Computed values

crystal  space group  system  experiment  method  remark  result
R-3m NaTlO2(10-14) on P3221 SiO2(01-11)  -  -  -  r2SCAN+rVV10  -  shortest film–substrate distance 1.60 Å
Zr6RhCu5  Cmmm  -  -  r2SCAN  -  maximum ρλ over the transport axes 15.7 ×10⁻¹⁶ Ω m²; transport spin polarization -31 %
CaYCuAs2  P63mc  -  -  r2SCAN  -  CIELAB lightness L* 77; a* coordinate in CIELAB color space -4; b* 15; C*ab 16
Bi2Se2S  R3m  mobile holes (h⁺)  -  r2SCAN + spin-orbit coupling  The undoped crystal's own electrons and holes change the coefficient by 10 μV/K or more up to 10¹⁸ per cm³ at 300 K, up to 10¹⁹ at 600 K and up to 10²⁰ at 900 K, and the second set's often at heavier doping and lower temperature too. Those values, of which some even have their sign reversed, hang on the gap, and on giving electrons and holes the same relaxation time. r2SCAN usually makes a gap too narrow. HSE06 gives these bands a gap of 0.38 eV  Seebeck coefficient (1e+19 cm⁻³ doping, 600 K) 321 uV/K; Seebeck coefficient (1e+20 cm⁻³ doping, 600 K) 269 uV/K; Seebeck coefficient (1e+21 cm⁻³ doping, 600 K) 119 uV/K
Ca3HfSi2O9  P21/c  (011) face  -  r2SCAN  -  surface energy per unit area 1.27 J/m²
AgCuAl2O4  P-6m2  -  -  r2SCAN + spin-orbit coupling  The undoped crystal's own electrons and holes change the coefficient by 10 μV/K or more up to 10¹⁸ per cm³ at 900 K, and the second set's often at heavier doping and lower temperature too. Those values hang on the gap, and on giving electrons and holes the same relaxation time. r2SCAN usually makes a gap too narrow. HSE06 gives these bands a gap of 2.34 eV  Seebeck coefficient Sa of the undoped material at 900 K 130 uV/K; Seebeck coefficient Sc of the undoped material at 900 K -751 uV/K
Sr2CdTeO6  P21/c  conduction-band electrons  -  HSE06 + spin-orbit coupling  -  Seebeck coefficient (1e+18 cm⁻³ doping, 300 K) -371 uV/K; Seebeck coefficient (1e+19 cm⁻³ doping, 300 K) -184 uV/K; Seebeck coefficient (1e+20 cm⁻³ doping, 300 K) -55 uV/K
UNi2B2C  I4/mmm  +1.5% uniaxial strain along [110]  -  PBEsol  -  mean lateral strain ε_lat -0.379 %
Ta2CoSi2  C2/m  -  -  r2SCAN  -  electric field gradient Vzz at Co 3.91 ×10²¹ V/m²; cobalt electric field gradient (EFG) asymmetry parameter 0.53; Co quadrupolar coupling constant CQ (absolute value) 39.7 MHz; max. NQR freq. (Co) 8.26 MHz
Cu2InBSe4  I-4  -  -  r2SCANh  -  volume per atom 20.5 A^3/atom
CsLi2CeBr6  R-3  -  -  r2SCAN+U  -  calculated band gap 2.15 eV
CsCl-type TiAu  -  -  volume = 17.23 Å³/atom (diffraction)  EAM (force field)  -  volume per atom 18.1 A^3/atom
Fr2RbYbCl6  Fm-3m  -  -  r2SCAN+rVV10  -  distance between the nearest ytterbium and chlorine atoms 2.58 Å; distance between the nearest rubidium and chlorine atoms 3.05 Å; distance between the nearest francium and chlorine atoms 3.99 Å
Ca5Sn2As6  Pbam  Sn monovacancy, in the growth that favours it most  -  r2SCAN+rVV10 with HSE06 band edges  -  defect formation energy of the +2 charge state for EF at the valence band edge 0.76 eV; defect formation energy of the +1 charge state for EF at the valence band edge 1.24 eV; defect formation energy of the 0 charge state for EF at the valence band edge 1.45 eV; defect formation energy of the -1 charge state for EF at the valence band edge 2.42 eV; defect formation energy of the -2 charge state for EF at the valence band edge 2.65 eV; defect formation energy of the -3 charge state for EF at the valence band edge 3.48 eV
TlZr2TaO8  Cmmm  -  -  r2SCAN  -  me* 0.46 m₀
LaRh2B2  Fddd  -  -  r2SCAN  -  CIELAB lightness L* 73; a* coordinate in CIELAB color space -4; b* -3; C*ab 5
Ni5AlTe2  I4/mmm  -  -  r2SCAN+rVV10  -  C11 129 GPa; C12 11.5 GPa; C13 33.6 GPa; C33 53.5 GPa; C44 26.6 GPa; C66 64.3 GPa
SrCa2CdBr8  P2/m  -  -  r2SCAN + spin-orbit coupling  -  valence-band spin splitting 0.00 meV; spin-splitting coefficient αVB 0.00 eV Å; conduction-band spin splitting Δc 0.00 meV; coefficient α of the linear-in-k spin splitting in the conduction band 0.00 eV Å
MgZn3Te4  P-43m  -1.5% biaxial strain in the (110) plane  -  PBEsol  -  softest optical mode frequency at q = 0 (negative if unstable) 48.59 cm⁻¹; average high-frequency dielectric constant 8.097; directionally averaged long-wavelength refractive index 2.846
Sr4PtO6  R-3c  (01-12) face, terminated by a half layer of Sr, with O beneath, from the bulk band edges  -  HSE06  -  surface EA -1.45 eV
Cs2CuH3  P63/mmc  -  -  r2SCAN+rVV10  -  electron DOS effective mass 4.0 m₀; NC (300 K) 2e+20 cm^-3; energy of the next conduction band above the lowest one 0.00 eV; mh* 1.2 m₀; mh* (DOS) 1.8 m₀; NV (300 K) 6.1e+19 cm^-3
Sr2BeP2  Cmc21  neutral Li interstitial defect, 30-atom cell, from the pure elements  -  r2SCAN  -  formation enthalpy 0.17 eV
AgCo2InTe6  P21/c  -  -  r2SCAN+rVV10  -  ρ 6.69 g/cm³; energy above the convex hull of competing phases 72 meV per atom; cohesive energy 3.25 eV atom⁻¹; density of states at the Fermi level 0.39 per eV per atom
Sc6Ru5Sn  Immm  -  -  r2SCAN  -  calculated band gap 0.00 eV